Simulation summary

compound  space group  system  theory  remark  result  experiment
InGa3Sn3  P6_3/m, No. 176  -  r²SCAN  -  imaginary part of the interband dielectric function at 3 eV 5.4; imaginary part of the interband dielectric function at 5 eV 1.5  -
ScPuSe2  R-3m, No. 166  -  r²SCAN  -  intraband plasma frequency 3.06 eV; root-mean-square Fermi velocity 2.85 ×10⁵ m/s; ρ0 × λ 20.2 ×10⁻¹⁶ Ω m²; minimum unscreened plasma frequency 2.33 eV; maximum plasma frequency 3.36 eV; resistivity × MFP along the best axis 17.1 ×10⁻¹⁶ Ω m²  -
ScGe3  Cmcm  -  GGA-PBEsol  -  total magnetic moment per atom 0.00 μ_B/atom  -
AgFeMo2O8  C2/c, No. 15  -  r2SCAN+U  -  convex hull distance ΔE_hull 8 meV atom⁻¹; mass per unit volume 4.51 g/cc  -
Ru3Ir  Pmmn, No. 59  -  r²SCAN  -  C_abs/V of a small sphere in water (400–700 nm) 5.5 μm²/μm³; C_abs/V of a small sphere in water (700–1350 nm) 3.1 μm²/μm³  -
GaAl2N3  Imm2, No. 44  -  r²SCAN  -  atomic volume 10.7 Å³ per atom  -
CsTlTiI6  P312, No. 149  -  r2SCAN+rVV10  -  convex hull distance ΔE_hull 110 meV atom⁻¹; E_coh per atom 2.82 eV atom⁻¹; mass per unit volume 4.42 g/cc; energy of formation including the spin-orbit interaction -0.933 eV atom⁻¹  -
CaAu6Ge2  P4/mmm, No. 123  -  r²SCAN  -  real relative permittivity (n² − k²) at 633 nm -7.4; absorptive part ε2 of the complex permittivity for 633 nm light 20  -
AgGaS2  Pna21  -  r²SCAN  -  static εr 8.9  AgGaS2 (I-42d): static permittivity 8.41 (average over crystal directions)
CsCl-type CoSi  Pm-3m  -  PBEsol+DMFT  -  largest lasting magnetic moment of any d shell in the paramagnetic regime 0.262 μB; instantaneous d-shell moment (maximum over sites) 1.314 μB  -
I-Cu2MoS4  I-42m  -  r2SCAN+rVV10  -  Cu RMS displacement per axis at 298 K 0.122 Å; Mo RMS displacement per axis at 298 K 0.090 Å; S RMS displacement per axis at 298 K 0.114 Å  -
SrZnAsF  P4/nmm  -  HSE  -  calculated smallest direct gap 1.51 eV; calculated electronic band gap Eg with SOC included 1.43 eV  -
NaV5Se8  Cm  -  r²SCAN  -  mean Bader basin volume V_Bader of Na 11.5 Å³; mean Bader basin volume V_Bader of V 10.6 Å³; mean Bader basin volume V_Bader of Se 28.7 Å³  -
Pb3CdSe4  C2/m  -2.25% biaxial strain in the (010) plane, other dimensions held  GLLB-SC  -  calculated Eg^dir 1.458 eV  -
MgIn2SnN4  Pmn21  (010) surface  r2SCAN+rVV10  -  surface energy per unit area 1.69 J/m²  -
CsNaUCl6  P-31c, No. 163  -  r2SCAN+U  -  calculated smallest direct gap 1.93 eV; calculated electronic band gap Eg with SOC included 1.58 eV  -
Tl2UF6  Immm  -  r2SCAN+U  -  fully spin-polarised energy range at the top of the valence band 2.06 eV; spin splitting between the conduction band edges 0.91 eV  -
Bi2CdGeO6  Pbcn, No. 60  at 300 K  r²SCAN  -  frequency at which the normalised accumulated lattice thermal conductivity reaches 50% 51 1/cm; frequency at which the normalised accumulated lattice thermal conductivity reaches 90% 424 1/cm  -
rock-salt LaS  -  -  r2SCAN0  -  bulk elastic modulus 89 GPa  bulk modulus 89 GPa
Na2TlSbI6  R3, No. 146  neutral I monovacancy (site 2 of 2), 30-atom cell  r²SCAN  -  total spin moment ms of the cell 1 μB; largest single-site spin moment (m_max) 0.500 μB  -
Ni5In3  Cmmm  -0.8% biaxial strain in the (010) plane  r²SCAN  -  distance from Ni to its farthest first-shell neighbor 2.827 Å; strain component in the direction normal to (010) 0.872 %  -
NiIr  C2/m, No. 12  -  r²SCAN  -  N(EF) with SOC 1.07 per eV per atom; binding energy per atom relative to free atoms (SOC included) 5.48 eV atom⁻¹  -
Sr3Zr4Sn(AsO4)8  Cm, No. 8  -  r2SCANh  -  formation energy per atom -2.27 eV atom⁻¹  -
SrYAgS2Se  Cmcm, No. 63  -  AM05  doubtful: it includes the strain energy of another functional's geometry  formation energy per atom -1.62 eV atom⁻¹  -